| Crystal | Symmetry | Case | Functional | Remark | Result | lab value |
|---|---|---|---|---|---|---|
| ordered ZrIn0.5Al0.5 | P4/mmm | neutral Zr-site vacancy, supercell size: 32 atoms, reference: pure elements | hybrid DFT (HSE06) | doubtful: it includes the strain energy of another functional's geometry | formation energy 1.95 eV | - |
| Ta2Fe3Ga | P6_3/mmc | Hg atom occupying a Ga lattice site, 1-in-6 replacement | MACE-MPA-0 (machine-learned potential) | - | substitution energy 2.63 eV | - |
| CoGeIrO6 | P-31c | - | r2SCAN+U shifted to the HSE06 gap | - | static index of refraction (electronic only) 3.14; electronic contribution to the dielectric constant 9.83; refractive index at a wavelength of 589 nm 3.52; double refraction at long wavelengths 0.497; birefringence value (Δn) at λ = 589 nm 0.103; direct optical absorption onset E_onset at 1 μm⁻¹ 1.29 eV | - |
| MgZn5O6 | P-3m1 | +1% uniaxial strain along [0001], other dimensions held | hybrid DFT (HSE06) | - | calculated min. direct gap 3.066 eV | - |
| boron sillenite (Bi12BO20) | - | - | r2SCAN+rVV10 | - | total magnetic moment per atom 0.03 μB per atom | - |
| marcasite ferrous disulfide | - | +2.4% [010] uniaxial strain | DFT-PBEsol | - | electron effective mass m* 1.47 m0 | - |
| PbH4Se | Cmcm | - | r2SCAN shifted to the HSE06 gap + spin-orbit coupling | - | static index of refraction (electronic only) 2.56; electronic contribution to the dielectric constant 6.53; refractive index at a wavelength of 589 nm 3.24; double refraction at long wavelengths 0.829; birefringence value (Δn) at λ = 589 nm 1.976; direct optical absorption onset E_onset at 1 μm⁻¹ 2.28 eV | - |
| As4O2Se3S | P1 | - | DFT (LDA) | doubtful: it includes the strain energy of another functional's geometry | mixing energy relative to As2OS2 and As2OSe2 in the P1 structure 9.550 meV atom⁻¹ | - |
| Ba5PtSe4 | I4/mmm | - | r2SCAN + spin-orbit coupling | The undoped crystal's own electrons and holes change the coefficient by 10 μV/K or more up to 10¹⁸ per cm³ at 900 K, and the second set's often at heavier doping and lower temperature too. Those values hang on the gap, and on giving electrons and holes the same relaxation time. r2SCAN usually makes a gap too narrow | Seebeck coefficient at zero doping and T = 900 K -663 uV/K | - |
| RuAuZn2 | Fm-3m | - | DFT-PBEsol | - | resistivity ρ at 300 K 5.2 μΩ-cm | - |
| cubic spinel zinc thioindate | - | - | GW (G0W0 from r2SCAN) | - | calculated band-gap energy 2.57 eV | band gap 2.4 eV (spinel, 80 K, photoluminescence and resonant Raman) |
| Sr6PdP | C2/m | - | r2SCAN+rVV10 | - | area-normalized exfoliation energy 50.3 meV/Å^2; E_exfol/atom 337 meV atom⁻¹; monolayer DOS at E_F 1.11 per eV per atom; monolayer work function 2.55 eV; single-layer thickness (outermost atoms, center to center) 3.88 Å | - |
| zirconium(IV) oxide (ZrO2) | P3_121 | - | PET-OMat-S (machine-learned potential) | - | volume 25.7 A^3/atom | ZrO2 (P21/c): volume 11.73 Å³/atom (298 K, diffraction) |
| C2/m NbAs2(10-1) on Fm-3m Rb2PtCl6(111) | - | - | r2SCAN+rVV10 | this method failed a lab check: work of separation | work of interfacial separation 0.25 J/m^2 | - |
| Y3AgIn3 | C2/m | - | DFT (r2SCAN) | - | Y 4d electron count per atom (filled states) 1.9; mean energy of the filled yttrium 4d states measured from the Fermi level -1.68 eV; Ag 4d electron count per atom (filled states) 9.7; mean energy of the filled silver 4d states measured from the Fermi level -5.16 eV; In 5s electron count per atom (filled states) 1.2; mean energy of the filled indium 5s states measured from the Fermi level -5.77 eV | - |
| amorphous Hf36Al35Zr29 oxynitride with 38% N | - | - | r2SCAN+rVV10 | a learned potential made the glass | ε_∞ 5.08; total static dielectric constant 20.5 | - |
| Mn3PdF8 | R-3 | start: r²SCAN | G0W0 from r2SCAN | - | G₀W₀(r²SCAN) bandgap 2.79 eV; smallest same-spin direct gap from G0W0 on top of r²SCAN 2.95 eV; CBM exchange splitting ΔE_ex (G₀W₀/r²SCAN) 2.11 eV; valence band edge spin splitting (G0W0 on r2SCAN) 1.17 eV | - |
| Rh4AlSi3 | R3 | - | DFT (r2SCAN) | - | a-axis resistivity at 300 K 95 μΩ-cm; ρ (I ∥ c) at 300 K 87 μΩ-cm | - |
| Na4MoO2N2 | P-1 | - | DFT (r2SCAN) | - | electron effective mass at 10° from [1−10] 0.60 m0; electron effective mass at 10° from [110] 0.85 m0; electron m* at 5° relative to the a–b plane normal 2.3 m0 | - |
| Mo2Mn3Si | R-3m | - | PBEsol+DMFT | - | calculated band-gap energy 0.00 eV | - |
| Ba2MgS3 | Immm | - | DFT-PBEsol | without LO-TO splitting | highest Γ-point phonon frequency 256 cm^-1 | - |
| Zr2Ni9Sb | P4/mmm | - | DFT (r2SCAN) | - | partial DOS of Zr 4d states at E_F per eV and Zr atom 0.18; partial DOS of Ni 3d states at E_F per eV and Ni atom 0.33; partial DOS of Sb 5s states at E_F per eV and Sb atom 0.016; partial DOS of Sb 5p states at E_F per eV and Sb atom 0.67 | - |
| bulk Janus 3R-molybdenum sulfoselenide | - | antisite Se on the Mo sublattice | r2SCAN+rVV10 with HSE06 band edges | - | number of unpaired spins in charge state 0 0.00; number of unpaired spins in charge state -1 1; number of unpaired spins in charge state -2 0.00 | - |
| CuCrHfS4 | Cm | at 600 K | DFT (r2SCAN) | - | median phonon group velocity (heat-carrying modes, minimum-κ direction) 1.7 km/s; median τ of heat-carrying phonons along the direction of lowest κ 26 ps | - |
| Ag2CdSnS4 | Pc | - | r2SCAN + spin-orbit coupling | The undoped crystal's own electrons and holes change the coefficient by 10 μV/K or more up to 10¹⁸ per cm³ at 900 K, and the second set's often at heavier doping and lower temperature too. Those values hang on the gap, and on giving electrons and holes the same relaxation time. r2SCAN usually makes a gap too narrow. HSE06 gives these bands a gap of 1.59 eV | largest principal value of the undoped σ/τ tensor at 600 K 0.00077 ×10¹⁸ per Ω m s; largest principal value of the undoped σ/τ tensor at 900 K 0.029 ×10¹⁸ per Ω m s; electrical conductivity divided by relaxation time (undoped, second-best conducting axis, 600 K) 0.00071 ×10¹⁸ per Ω m s; electrical conductivity divided by relaxation time (undoped, second-best conducting axis, 900 K) 0.026 ×10¹⁸ per Ω m s; undoped electrical conductivity over relaxation time along the third principal axis at 600 K 0.00070 ×10¹⁸ per Ω m s; undoped electrical conductivity over relaxation time along the third principal axis at 900 K 0.026 ×10¹⁸ per Ω m s | - |
| PtS-type platinous oxide | - | - | AM05 | - | calculated band-gap energy 0.00 eV | PtO (phase not stated): band gap 1.3 eV (anodic passive film on the metal) |
| LiCaYS3 | C2/m | - | DFT (r2SCAN) | - | Y 4d electron count per atom (filled states) 1.8; S 3p electron count per atom (filled states) 5.1; band center ε_3p − E_VBM of occupied S states -1.81 eV | - |
| LiLa2NbO6 | P2_1/c | - | hybrid DFT (HSE06) | - | calculated band-gap energy 5.08 eV | - |
| Ba2AgWO6 | C2/m | - | DFT (r2SCAN) | - | hole effective mass m_h* at 2° from [001] 1.0 m0; hole effective mass along [010] 1.4 m0; hole effective mass m_h* at 2° from the (100) normal 2.7 m0 | - |
| berlinite (aluminium orthophosphate) | P3_121 | - | DFT (r2SCAN) | - | α_e 1.93; binding energy of the electron polaron 176 meV; m*_pol (electron) 0.74 m0; effective longitudinal optical phonon frequency 89 meV | - |
| PdIn2 | Fm-3m | - | PET-OMAD-S (machine-learned potential) | - | volume 21.4 A^3/atom | - |
| Li2TlGaTe4 | I-4 | - | PET-OMAD-S+D3(BJ) (machine-learned potential) | - | Hill shear modulus 10.60 GPa; Hill Young's modulus E_H 28.51 GPa; single-crystal elastic constant C11 38.10 GPa; single-crystal elastic constant C12 24.63 GPa; single-crystal elastic constant C13 26.89 GPa; single-crystal elastic constant C33 45.19 GPa | - |